Calculated properties

formula; symmetry; system; observed; method; remark; result
chalcopyrite copper gallium sulfide; -; (001)-plane biaxial strain: -0.75%; unstrained CuGaS2 (I-42d): volume = 18.75 Å³/atom (diffraction); PET-MAD-S 1.6 (machine-learned potential); -; volume 18.5 Å³ per atom
triclinic Pr5Si2O17Se3F; P-1, triclinic; point defect P_Si, 2i position, fractional coordinates 0.12, 0.72, 0.38; -; r2SCAN with HSE06 band edges; -; emission width at 300 K (hole capture at charge 0) 0.88 eV
monoclinic BiSbTe3; P2_1/m, monoclinic; 2D slab, layer number N = 1; -; r2SCAN+D3(BJ); -; cleavage energy 0.32 J/m²
Fm-3m HfC(100) on top of Pmmn Cu3Al(001); -; -; -; r2SCAN+rVV10; -; "work of separation 2.43 J/m²; shortest distance across 1.98 Å; contact potential -0.355 eV"
orthorhombic Co5WTi6; Cmmm, orthorhombic; -; -; r2SCAN meta-GGA; -; "states at Fermi level with spin-orbit coupling 0.48 per eV per atom; cohesive energy with spin-orbit coupling 5.20 eV/atom"
P4mm PbTiO3(100)/Pnma Sn2S3(101) stack; -; -; -; r2SCAN+rVV10 with HSE06 band edges; -; "valence offset (film less substrate) -1.26 eV; conduction offset (film less substrate) 0.38 eV"
monoclinic UBa2Li3S6; C2/m, monoclinic; -; -; HSE06 hybrid DFT; -; theoretical least direct gap 2.81 eV
orthorhombic C2Cl4N3P; Cmcm, orthorhombic; (001)-plane biaxial strain: +0.5%; -; optB86b-vdW; -; theoretical band gap 3.73 eV
tetragonal InAu4Pd4; I4/mmm, tetragonal; -; -; r2SCAN meta-GGA; -; "elastic constant (C11) 201 GPa; elastic constant (C12) 124 GPa; elastic constant (C13) 152 GPa; elastic constant (C33) 189 GPa; elastic constant (C44) 59.7 GPa; elastic constant (C66) 31.2 GPa"
rhombohedral IrNa2TeO6; R3, rhombohedral; -; -; r2SCAN meta-GGA; -; "electrons per atom (filled shells, Ir 5d) 6.7; band centre from the valence band top (filled shells, Ir 5d) -3.32 eV; electrons per atom (filled shells, Te 5s) 0.8; band centre from the valence band top (filled shells, Te 5s) -10.50 eV; electrons per atom (filled shells, Te 5p) 1.3; band centre from the valence band top (filled shells, Te 5p) -6.71 eV"
orthorhombic Sn2FeNi9; Immm, orthorhombic; -; -; DFT (PBEsol); -; "density 9.598 g/cm³; mean distance to the nearest neighbour 2.470 Å; lattice constant a 3.644 Å; lattice constant b 7.078 Å; lattice constant c 11.02 Å; mean distance from Sn to its 12 nearest neighbours 2.596 Å"
Al4N3P; P-43m; -; -; PET-MAD-S 1.6 (machine-learned potential); -; volume 12.6 Å³ per atom
monoclinic Sn2Ba2Ge; C2/m, monoclinic; -; -; r2SCAN meta-GGA; -; "absorption of a small sphere in water (400 to 700 nm) 13 μm²/μm³; absorption of a small sphere in water (700 to 1350 nm) 5.1 μm²/μm³"
RhPt4Zn5; P4/mmm; -; -; r2SCAN meta-GGA; -; "states at Fermi level with spin-orbit coupling 0.29 per eV per atom; cohesive energy with spin-orbit coupling 3.87 eV/atom"
AlHf2N MAX phase; P6_3/mmc, hexagonal; -; -; r2SCAN meta-GGA; -; "resistivity rise at 300 K 0.40 % per K; resistivity at 77 K 2.2 μΩ cm; resistivity of 8nm wire along best of three axes at 300 K 30 μΩ cm; current weighted mean free path at 300 K 8.7 nm; Drude lifetime at 300 K 14 fs; electronic thermal conductivity by Wiedemann Franz at 300 K 40 W/(m K)"
tetragonal In2BeCl4; I-42m, tetragonal; -; -; r2SCAN+rVV10; -; mean electron effective mass 0.07 electron masses
orthorhombic Ir3Fe5; Cmmm, orthorhombic; (201) surface; -; r2SCAN meta-GGA; -; surface energy 2.67 J/m²
trigonal PdLaSbO6; P312, trigonal; point defect La_Pd; -; r2SCAN with HSE06 band edges; further charges may be stable; "transition level above valence band (0/-1) 0.73 eV; transition level below conduction band (0/-1) 2.82 eV"
cubic Ni2ZrSc; Fm-3m, cubic; -; -; SevenNet-l3i5 (machine-learned potential); -; "longitudinal speed of sound in a polycrystal 4.991 km/s; transverse speed of sound in a polycrystal 2.153 km/s; elastic Debye temperature 284.9 K"
Ta2Te2Se; -; neutral point defect V_Te (site 1 of 2) in a sheet, 30-atom supercell; -; TASK; -; theoretical gap between filled and empty levels 0.109 eV
cubic ZnAuLa2; Fm-3m, cubic; -; -; r2SCAN meta-GGA; -; "interband ε2 (3 eV) 6.1; interband ε2 (5 eV) 9.3"
cubic Ta3AgBa4O12; Im-3m, cubic; -; -; HSE06 hybrid DFT; -; theoretical band gap 2.32 eV
CsPuCl5; C2/c; -; -; r2SCAN+rVV10 shifted to the HSE06 gap; -; "theoretical onset above band gap 0.21 eV; onset of direct absorption at 10 per μm 4.11 eV; direct absorption at 589 nm 0.00 per μm; efficiency of an ideal solar cell 0.5 μm thick by direct absorption 8.1 %"
trigonal LaLi2AgP2; P-3m1, trigonal; -3% uniaxial strain parallel to [0001]; -; r2SCAN meta-GGA; -; volume 17.9 Å³ per atom